DFT results

NbV3Fe4Sb4 (space group P-43m) by DFT-PBEsol -> energy of formation -0.3 eV/atom
V2NbTa3C6 (space group P3m1) by PET-OMAD-S (machine-learned potential) -> energy of formation -0.6 eV/atom
TcYO4Br (space group C2/m) by DFT-r2SCAN -> energy of formation -2.2 eV/atom
CrLaO4 (space group P21/c) by r2SCAN+U -> energy of formation -2.8 eV/atom
AgZrGe (space group I4/mmm) by DFT-PBEsol -> energy of formation -0.6 eV/atom
Ag3In4Sn (space group P4mm) by TPSS (remark: doubtful: it includes the strain energy of another functional's geometry) -> energy of formation 0.0 eV/atom
MgCu2 (space group Fd-3m) by optB88-vdW -> energy of formation -0.2 eV/atom; vs experiment: formation enthalpy = -34.79 kJ/mol, or -0.1202 eV/atom (powder, solution calorimetry in liquid aluminium)
GaZnYLa (space group F-43m) by DFT-r2SCAN -> energy of formation -0.5 eV/atom
Co3Ni2Cu2 (space group R3m) by DFT (LDA) (remark: doubtful: it includes the strain energy of another functional's geometry) -> energy of formation 0.1 eV/atom
NbMn2S6 (space group C2/m) by DFT-r2SCAN -> energy of formation -0.9 eV/atom
CoPd2Cs2S4 (space group Fmmm) by N12 -> energy of formation -0.7 eV/atom
Co5Mn (space group Cmmm) by DFT-r2SCAN -> energy of formation -0.1 eV/atom